Simulation summary

* double perovskite Ba2LuSbO6: an estimate of Ce³⁺'s light (PBEsol ΔSCF and a learned potential's force constants, scaled to measurement) estimated photon energy of 5d → 4f emission from trivalent cerium 3.04 eV
* lanthanum oxide bromide (P4/nmm): an estimate of Ce³⁺'s light (PBEsol ΔSCF and a learned potential's force constants, scaled to measurement) estimated photon energy of 5d → 4f emission from trivalent cerium 3.19 eV
* Ba3CaBe4(CN2)2N4 (P4/nbm), site: Ba1: an estimate of Ce³⁺'s light (PBEsol ΔSCF and a learned potential's force constants, scaled to measurement) estimated photon energy of 5d → 4f emission from trivalent cerium 2.12 eV
* Ca2BN2H (Pnma): an estimate of Ce³⁺'s light (r2SCAN+U ΔSCF and a learned potential's force constants, scaled to measurement) estimated photon energy of 5d → 4f emission from trivalent cerium 1.76 eV
* Ca3Al2Hf2SiO12 (I41/acd): an estimate of Ce³⁺'s light (PBEsol ΔSCF and a learned potential's force constants, scaled to measurement) estimated photon energy of 5d → 4f emission from trivalent cerium 2.72 eV